O5Ra4Rb [No. 12] by r²SCAN => E_hull 31 meV/atom, cohesion energy 4.30 eV per atom, electronic density of states at the Fermi level N(EF) 0.37 per eV per atom, Sommerfeld constant without mass enhancement 8.8 mJ/(mol K²), ρ 7.65 g/cm³, formation energy with SOC -2.228 eV per atom
SrGa2As2 [P2/m] by r²SCAN, harmonic => ratio of upper to lower edge energy of the lowest-energy phonon gap with the r2SCAN meta-GGA (taken as 1 if gapless) 1.04, ZPVE (r²SCAN) 27.7 meV/atom, vib. entropy (298 K, r2SCAN) 181.0 J/(mol K)
MnRhTaTi [No. 99] by r²SCAN => E_hull 73 meV/atom, cohesion energy 5.74 eV per atom, electronic density of states at the Fermi level N(EF) 0.77 per eV per atom, Sommerfeld constant without mass enhancement 7.20 mJ/(mol K²), ρ 11.16 g/cm³, formation energy with SOC -0.414 eV per atom
C2CrMo2N2Ti [No. 156], 1/1 superlattice by PBEsol+DMFT => electronic specific heat coefficient Cel/T 12.104 mJ/(mol K²)
hexagonal FeGe, double counting: fixed, bands: pbesol, kelvin: 300 by PBEsol+DMFT at 300 K with a fixed double counting, paramagnetic => DMFT gap in the paramagnetic phase 0.0 eV, DMFT quasiparticle mass enhancement m*/mb 4.11, electronic specific heat coefficient γ per formula unit from dynamical mean-field theory 70.0 mJ/(mol K²), DMFT long-time local moment along one axis in the paramagnetic state, maximum over sites 1.06 μB, highest DMFT-calculated instantaneous local moment along the quantization axis 2.01 μB [observed: band gap 0 eV (hexagonal kagome (CoSn type), metallic, no gap); FeGe (P213): Sommerfeld coefficient 10.6 mJ/(mol K²) (at low temperatures, from the heat capacity, on single crystals)]
NiAs-type CuSn [No. 194] by PBEsol => entropy (298.15 K) 78.58 J/(mol K)
Au14InNi [No. 38] by r²SCAN => E_hull 29 meV/atom, cohesion energy 3.44 eV per atom, electronic density of states at the Fermi level N(EF) 0.33 per eV per atom, Sommerfeld constant without mass enhancement 12.3 mJ/(mol K²), ρ 17.57 g/cm³, formation energy with SOC -0.010 eV per atom
Sc6Rh2Pd [Fmmm] by r²SCAN => E_hull 72 meV/atom, cohesion energy 4.99 eV per atom, electronic density of states at the Fermi level N(EF) 0.55 per eV per atom, Sommerfeld constant without mass enhancement 11.70 mJ/(mol K²), ρ 5.49 g/cm³
Ir2Pt [Immm] by PBEsol => wavenumber of the lowest-lying optical phonon at the Brillouin zone centre (negative if imaginary) 111.7 cm-1, directionally averaged linear coefficient of thermal expansion (CTE) at 300 K 6.789 10⁻⁶/K, Gruneisen gamma at 300 K 2.517, Cp(300 K) 75.63 J/(mol K), entropy (298.15 K) 111.27 J/(mol K)
HfSiZr [No. 189] by r²SCAN => E_hull 25 meV/atom, cohesion energy 6.36 eV per atom, electronic density of states at the Fermi level N(EF) 0.41 per eV per atom, Sommerfeld constant without mass enhancement 2.91 mJ/(mol K²), ρ 8.53 g/cm³, formation energy with SOC -0.786 eV per atom
MgSiSr [No. 62] by PET-OMAD-S (machine-learned potential) => wavenumber of the lowest-lying optical phonon at the Brillouin zone centre (negative if imaginary) 85.43 cm-1, directionally averaged linear coefficient of thermal expansion (CTE) at 300 K 17.89 10⁻⁶/K, Gruneisen gamma at 300 K 1.452, Cp(300 K) 71.76 J/(mol K), entropy (298.15 K) 96.72 J/(mol K)
Nb2WMo3 [Cmm2] by PBEsol+DMFT => electronic specific heat coefficient Cel/T 8.754 mJ/(mol K²)
NTiV (11-20) surface [No. 156], thickness t = 8.7 Å by PBEsol+DMFT => electronic specific heat coefficient Cel/T 13.218 mJ/(mol K²)
FeTi6Zn2 [No. 189] by r²SCAN => E_hull 83 meV/atom, cohesion energy 4.06 eV per atom, electronic density of states at the Fermi level N(EF) 1.19 per eV per atom, Sommerfeld constant without mass enhancement 25.38 mJ/(mol K²), ρ 5.52 g/cm³
ordered TiGe0.75Si0.25 [No. 11] by r²SCAN => E_hull 32 meV/atom, cohesion energy 5.04 eV per atom, electronic density of states at the Fermi level N(EF) 0.22 per eV per atom, Sommerfeld constant without mass enhancement 1.06 mJ/(mol K²), ρ 5.81 g/cm³
CGeTi2 MAX phase by r²SCAN+DMFT at 600 K with a fixed double counting => magnetic-ion share of the DMFT DOS at the gap edge where that share is smaller (0 if gapless or if a wide band sets the gap) 0.00 %, electronic heat capacity coefficient by DMFT 4.76 mJ/(mol K²) [observed: Sommerfeld coefficient 4.8 mJ/(mol K²) (MAX phase, low-temperature heat capacity)]
BaCuNi [No. 11] by r²SCAN+rVV10 => E_hull 70 meV/atom, cohesion energy 3.70 eV per atom, electronic density of states at the Fermi level N(EF) 0.65 per eV per atom, Sommerfeld constant without mass enhancement 4.59 mJ/(mol K²), ρ 5.10 g/cm³
InSnTe3 [No. 12] by r²SCAN+rVV10 => heat capacity Cv at 50 K 75.0 J/(mol K), heat capacity Cv at 100 K 107.0 J/(mol K), heat capacity Cv at 200 K 119.5 J/(mol K), heat capacity Cv at 298 K 122.5 J/(mol K), heat capacity Cv at 600 K 124.0 J/(mol K), heat capacity Cv at 1000 K 124.5 J/(mol K)
O3PbTi [No. 11] by r²SCAN => wavenumber of the lowest-lying optical phonon at the Brillouin zone centre (negative if imaginary) 45.47 cm-1, directionally averaged linear coefficient of thermal expansion (CTE) at 300 K 13.80 10⁻⁶/K, Gruneisen gamma at 300 K 0.853, Cp(300 K) 99.90 J/(mol K), entropy (298.15 K) 124.90 J/(mol K) [observed: O3PbTi (P4mm): linear thermal expansion coefficient -4.5 10⁻⁶/K (298 to 623 K); O3PbTi (distorted CaTiO3 type, P4mm): standard entropy 26.75 cal/(mol K) (298 K); O3PbTi (macedonite, P4mm): heat capacity 104.4 J/(mol K) (298.15 K)]
Si-K-O glass (cation ratio Si:K = 75:25) by r²SCAN+rVV10 (remark: a learned potential made the glass; the cells have voids) => S_vib(300 K) 2.08 k_B per atom, zero point energy EZP 94.4 meV/atom
Hf2Mo2C3N [Pmmm] by PBEsol+DMFT => electronic specific heat coefficient Cel/T 5.752 mJ/(mol K²)
hcp Pd [P63/mmc] by PBEsol+DMFT => electronic specific heat coefficient Cel/T 7.585 mJ/(mol K²) [observed: Pd (Fm-3m): Sommerfeld coefficient 9.4 mJ/(mol K²)]
C2TaV [No. 123] by PBEsol+DMFT => electronic specific heat coefficient Cel/T 5.876 mJ/(mol K²)
Al4Pt4Sr3 [No. 217] by r²SCAN => E_hull 21 meV/atom, cohesion energy 4.84 eV per atom, electronic density of states at the Fermi level N(EF) 0.46 per eV per atom, Sommerfeld constant without mass enhancement 12.0 mJ/(mol K²), ρ 7.89 g/cm³, formation energy with SOC -0.959 eV per atom